Q: What does DFT-r2SCAN give for barium lanthanum silver silicide (BaLaAgSi₃) (space group #69)?
A: The unscreened intraband plasma energy is 2.37 eV, the smallest principal value of unscreened ħω_p is 1.82 eV, the first (lowest) plasmon energy is 12.11 eV, the total solar absorptance of an opaque surface is 56 %, the daylight transmission at 10 nm thickness is 26 % and the spectral extent of optical hyperbolicity is 0.00 eV.

Q: What does r2SCAN with spin–orbit coupling give for intermetallic Ni₅Cu (space group #187)?
A: The magneto-crystalline anisotropy energy density K_MCA is -1.32 MJ/m³ and the magneto-crystalline anisotropy energy E_MCA is -0.11 meV per magnetic atom.

Q: What does DFT-r2SCAN give for potassium protactinium vanadium sulfide (K₃PaV₂S₆) (space group #12)?
A: The DOS effective mass md* of the conduction band is 33 m0, the NC (300 K) is 4.7e+21 per cm³, the E(next same-spin CB) − E(lowest CB) is 0.14 eV, the effective mass of a hole (m*h) is 30 m0, the hole DOS mass mdh is 29 m0 and the effective density of states for holes at room temperature is 3.9e+21 per cm³.

Q: What does DFT-r2SCAN give for zinc aluminum selenide (space group #111)?
A: The r2SCAN band gap without spin-orbit coupling is 2.65 eV.
Experimentally, ZnAl2Se4 (I-4) has a band gap of 3.52 eV (at 13 K, by optical spectroscopy, on a single crystal).

Q: What does r2SCAN+rVV10 give for AuIrTe2 (space group R-3m)?
A: The in-plane (ab) electron effective mass is 0.35 m0 and the me* along c is 0.22 m0.

Task: estimate the DFT-r2SCAN result for Ti5Zn2C3 (space group R-3m).
Answer: mean atoms-in-molecules (AIM) charge on Ti 1.55 e, mean atoms-in-molecules (AIM) charge on Zn -0.89 e and mean atoms-in-molecules (AIM) charge on C -2.00 e

Q: What does r2SCAN+rVV10 give for rubidium iron sulfide (Rb₃FeS₃) (space group #64)?
A: The Vzz(Fe) is 4.05 ×10²¹ V/m² and the η of the EFG at Fe is 0.53.

Task: estimate the DFT-r2SCAN result for N4 Si2 Sn1 (space group #9).
Answer: cell parameter a 6.660 angstrom, cell length b 9.798 angstrom and length of lattice vector c 5.827 angstrom